First-principles data

r²SCAN run on Mg2Pt3Al (P-3m1) finished: optical dielectric constant (real part, 633 nm) = -8.0, ε″(633 nm) = 11
r²SCAN+D3(BJ) run on PtSe₂ (platinum diselenide) (R-3m), 2D slab, 2 ML finished: cleaving energy = 0.40 J m⁻²
r²SCAN+rVV10 run on Rb5TlSe4 (Pmmn) finished: calculated minimum direct band gap = 1.67 eV
r²SCAN+rVV10 run on Ni (111)–WSSe monolayer (Se side down) interface finished: energy per unit area to separate the interface into unrelaxed slabs = 1.02 J m⁻², interlayer spacing at the contact = 2.37 Å, contact work function = 4.99 eV, vacuum-level shift ΔE_vac upon sheet adsorption = -0.108 eV
r²SCAN run on Nb₃PdAu (I4mm) (remark: metallic, and in good metals electrons carry most of the heat) finished: bulk/shear modulus ratio = 3.05, longitudinal sound velocity = 4.91 km s⁻¹, transverse sound velocity = 2.34 km s⁻¹, Debye-averaged speed of sound = 2.64 km s⁻¹, θ_D = 304 K, κ_ph,min = 0.80 W/(m K)
r²SCAN run on Ba₂PtO₄ (I4/mmm) finished: imaginary part of the interband dielectric function at 0.5 eV = 0.08, imaginary part of the interband dielectric function at 0.75 eV = 0.57, imaginary part of the interband dielectric function at 1 eV = 0.69, imaginary part of the interband dielectric function at 1.25 eV = 1.0, imaginary part of the interband dielectric function at 1.5 eV = 1.9, imaginary part of the interband dielectric function at 2 eV = 5.1
HISS run on InTeS (Cmcm), at 4.5 GPa (remark: without LO-TO splitting) finished: top zone-centre optical mode = 277 cm⁻¹
r²SCAN shifted to the HSE06 gap run on Na₃FeS₃ (P2₁/c) finished: threshold energy for direct absorption of 1 per micrometer = 2.86 eV, calculated absorption onset relative to the band gap = 0.04 eV, threshold energy for direct absorption of 10 per micrometer = 3.00 eV, direct absorption coefficient at 589 nm = 0.00 per μm, ideal PCE at 0.5 μm absorber thickness (direct transitions only) = 6.2 %
r²SCAN with HSE06 band edges run on crystalline IrNi/a-HfO₂ interface, with 2 O/nm² at the interface (remark: a learned potential made the glass; doubtful) finished: p-type SBH = 2.84 eV
r²SCAN run on beta-K2SO4-type cesium selenate (Pnma) finished: Cs-projected mean phonon frequency = 60 cm⁻¹, Se-projected mean phonon frequency = 323 cm⁻¹, O-projected mean phonon frequency = 401 cm⁻¹
r²SCAN run on Ti₈C₄O₃N (R-3m) finished: D(E_F) = 0.37 per eV per atom
SevenNet-l3i5 (machine-learned potential) run on Mg₂LaAs₂ (P-3m1) finished: lowest optical-branch frequency at the BZ center (negative for an imaginary mode) = 82.05 cm⁻¹
r²SCAN run on CuZnS₂ (P-4m2) finished: mean atomic volume = 18.4 Å3/atom
r²SCAN run on AlV₃O₉ (C2/c) finished: high-frequency dielectric constant = 3.71, vibrational part of the static dielectric constant = 4.99, refractive index (RI) = 1.93, birefringence Δn = 0.047, sub-bandgap reflectance = 0.100, electronic contribution to the polarizability = 21.4 Å³ per formula unit
r²SCAN run on PuAgCd (P-6m2) finished: D(E_F) = 1.07 per eV per atom
M06-SX run on ordered W₀.₂₅Mo₀.₇₅S₀.₂₅Se₁.₇₅ (P3m1) finished: calculated minimum direct band gap = 1.417 eV
GGA-PBEsol run on CoAgAl (P3m1) finished: transverse elastic wave velocity in the polycrystal = 2.477 km s⁻¹, θ_D^el = 342.1 K
r²SCAN+rVV10 run on LiGaSe₂ (lithium gallium selenide) (P3m1) finished: mean atomic volume = 22.7 Å3/atom [experiment: LiGaSe2 (Pna21): volume = 22.98 Å³/atom (diffraction)]
r²SCAN, from the optical spectrum run on HfTaTc₂ (Fm-3m) finished: intraband plasma energy ħω_p = 6.55 eV
r²SCAN+U shifted to the HSE06 gap run on Mn(NO₃)₂ (manganese nitrate) (Pa-3) finished: threshold energy for direct absorption of 10 per micrometer = 6.15 eV, direct absorption coefficient at 589 nm = 0.00 per μm, ideal PCE at 0.5 μm absorber thickness (direct transitions only) = 0.0 %
r²SCAN with HSE06 band edges run on ordered CdSn₀.₅Si₀.₅P₂ (I-4), Sn-on-Si antisite defect, at the allowed chemical potentials that minimize its formation energy finished: defect formation energy at mid-gap = 0.19 eV
r²SCAN+rVV10 run on melt-quenched amorphous hafnium silicon oxide (Hf₀.₇₈Si₀.₂₂O₂) (remark: a learned potential made the glass) finished: electronic dielectric constant ε_el = 3.83, ε(0) = 15.6
r²SCAN+D3(BJ) run on C₇H₆P₂ (P2₁) finished: calculated minimum direct band gap = 2.509 eV
r²SCAN run on BaLaNi₂Ge₄ (Amm2) finished: imaginary part of the interband dielectric function at 0.5 eV = 46, imaginary part of the interband dielectric function at 0.75 eV = 31, imaginary part of the interband dielectric function at 1 eV = 20, imaginary part of the interband dielectric function at 1.25 eV = 16, imaginary part of the interband dielectric function at 1.5 eV = 15, imaginary part of the interband dielectric function at 2 eV = 13